DFT results

Formula	Symmetry	System	Functional	Remark	Volume per atom [Å³/atom]	observed
SrCa2Au	Pnma, no. 62	-	r²SCAN	-	35.2	-
Mo5RuGe2	P-4m2	-	r²SCAN+D3(BJ)-ATM	-	14.7	-
TiNbAl	P6_3/mmc, no. 194	-	r²SCAN	-	16.7	-
Co21Ga0.5Ti1.5B6	Fm-3m, no. 225	random alloy	r²SCAN	-	9.7	-
La2ScSi2	P4/mbm, no. 127	-	r²SCAN	-	25.6	-
AgCuMgSnTe4	I-4, no. 82	ε_[001] = -1%, uniaxial	MACE-MPA-0 (machine-learned potential)	-	32.6	-
C8H6N2O5W	P-1, no. 2	-	r²SCAN+rVV10	-	11.7	volume = 12.31 Å³/atom (153 K, diffraction)
MnPtCr2O8	Cmmm, no. 65	-	r²SCAN+U	-	9.8	-
Zr2B3	Cmcm	-	r²SCAN+rVV10	-	11.5	-
TeSe2	C2, no. 5	ε_[010] = -1%, uniaxial	PET-OMat-S+D3(BJ) (machine-learned potential)	doubtful: it relaxed to a cell whose proportions differ from the given one's by over 8%	26.8	-
Rb2AgLuCl6	Fm-3m	-	r²SCAN+rVV10	-	28.5	-
Pt3Tl2SeS	R3m	-	MACE-MPA-0 (machine-learned potential)	doubtful: it relaxed to a cell whose proportions differ from the given one's by over 8%	23.6	-
LuNi2 Laves phase	Fd-3m	-	HSEsol	-	14.0	volume = 14.81 Å³/atom (diffraction)
PoCl	C2/m, no. 12	-	r²SCAN+D3(BJ)-ATM	-	31.2	-
TaNb14Al	P4/mmm, no. 123	-	r²SCAN	-	17.9	-
PtSb2S4	P2_1/m, no. 11	-	r²SCAN+rVV10	-	23.9	-